Computed values

Within DFT-PBEsol, AlBN2 (P3m1) is found to have a calculated direct gap Eg,dir of 4.990 eV.

Within DFT-r2SCAN, rock-salt indium(III) nitride (Fm-3m) is found to have a ΔHf of 0.07 eV atom⁻¹. In experiments on InN (P63mc), the formation enthalpy is -4.8 kcal/mol, or -0.104 eV/atom (298 K).

Within r2SCAN+U+rVV10, rhombohedral chromium trichloride (remark: the magnetic order is undecided) is found to have a maximum magnetic moment on an individual atom of 2.74 Bohr magnetons, a magnetic polarization J of 0.39 T and an energy by which FM order is favored over the best competing order of 0.0 meV per magnetic atom. Experiment gives it an ordered moment of 2.86 μB (single crystal, for Cr, 5.5 K, single-crystal neutron diffraction) and a saturation magnetisation of 0.39 T (BiI3 type).

Within DFT-r2SCAN, Heusler ZrPd2Al (Fm-3m) is found to have a volume per atom of 16.6 Å³ per atom.

NpPd3 intermetallic (Pm-3m) was studied in DFT-PBE, where its density ρ equals 12.91 g/cc, its formation energy with respect to competing phases equals -166 meV/atom, its cohesive energy per atom equals 4.55 eV atom⁻¹ and its Fermi-level density of states equals 1.12 per eV per atom.

Within DFT-r2SCAN, palladium beryllium boride (Pd2Be5B) (R3m) is found to have a density ρ of 5.84 g/cc, a cohesive energy per atom of 4.22 eV atom⁻¹ and a Fermi-level density of states of 0.23 per eV per atom.

LiAl2RuO6 (R3) was studied in DFT-r2SCAN, where its B0 equals 191 GPa.

Within PET-MAD-S 1.6+D3(BJ) (machine-learned potential), a 2D slab of SnGeS2Se2 (C2/m) (thickness 1 layer) is found to have an energy of cleavage of 0.32 J/m2.

CaPb2Cl6 (P-62m) was studied in r2SCAN, of the electrons alone, where its birefringence δ equals 0.066 and its real part of the refractive index equals 2.154.

Si2IBr4 (P-1) was studied in DFT-HSE06, where its calculated band-gap energy equals 3.42 eV.

BaLi2GeSe4 (I-42m) was studied in DFT-r2SCAN (remark: without LO-TO splitting), where its top zone-centre optical mode equals 305 cm⁻¹.

Within DFT-r2SCAN, silver antimonide (Ag3Sb) (Pmmn) is found to have a shear modulus of 19 GPa and an elastic modulus (E) of 53 GPa.